Computed values

At the GGA-PBEsol level, ordered Mg0.5Cd0.5S [P-4m2, no. 115] ((001) biaxial strain, ε = +1%) shows an atomic volume of 23.7 Å3/atom.
According to r²SCAN, silver [Fm-3m, no. 225] (pressure: 6 GPa) has an atomic volume of 16.5 Å3/atom. As measured, Ag (Fm-3m) at ambient pressure has a volume of 16.87 Å³/atom (diffraction).
According to r2SCAN+rVV10, Ir3Te4 [R-3m, no. 166] has an atomic volume of 23.1 Å3/atom.
At the PET-MAD-S 1.6 (machine-learned potential) level, lithium oxide [Fm-3m, no. 225] (pressure: 6 GPa) shows an atomic volume of 7.5 Å3/atom. When Li2O (Fm-3m) at ambient pressure is measured, the volume is 8.26 Å³/atom (diffraction).
According to AM05, rutile zinc fluoride [P4_2/mnm, no. 136] has an atomic volume of 11.7 Å3/atom. In the lab, it shows a volume of 11.56 Å³/atom (diffraction).
According to Stillinger-Weber (force field), zinc blende mercury selenide has an atomic volume of 28.1 Å3/atom. Experiment gives it a volume of 28.15 Å³/atom (diffraction).
According to r2SCAN+rVV10, CuNCl [Pbam, no. 55] has an atomic volume of 21.6 Å3/atom.
According to r2SCAN+U, NaLiNi2F6 [R3] has an atomic volume of 10.9 Å3/atom.
According to PBE+D3(BJ), cuprite cuprous oxide (uniaxial strain ε = +0.5% along [001]) has an atomic volume of 13.1 Å3/atom. In experiments on unstrained Cu2O (Pn-3m), the volume is 12.96 Å³/atom (diffraction).
According to r²SCAN, Nb5Te4 [I4/m, no. 87] has an atomic volume of 22.2 Å3/atom. As measured, it has a volume of 21.63 Å³/atom (diffraction).
At the r²SCAN level, CuZn2Ga [Pnma, no. 62] shows an atomic volume of 13.9 Å3/atom.
At the GGA-PBEsol level, anatase (titanium dioxide) ((001) biaxial strain, ε = -1%) shows an atomic volume of 11.3 Å3/atom. Experiment gives unstrained TiO2 (I41/amd) a volume of 11.17 Å³/atom (diffraction).
According to r²SCAN, Cu3Au-type MnNi3 has an atomic volume of 11.2 Å3/atom. Experimentally, MnNi3 (Pm-3m) has a volume of 11.60 Å³/atom (diffraction).
At the r²SCAN level, delta-Ti3Hg shows an atomic volume of 18.0 Å3/atom. In the lab, it shows a volume of 18.07 Å³/atom (diffraction).
According to r2SCAN+rVV10, BaAgSeF [P4/nmm, no. 129] has an atomic volume of 22.0 Å3/atom.
According to GGA-PBE, Cr3MnB4 [Pmm2] has an atomic volume of 8.3 Å3/atom.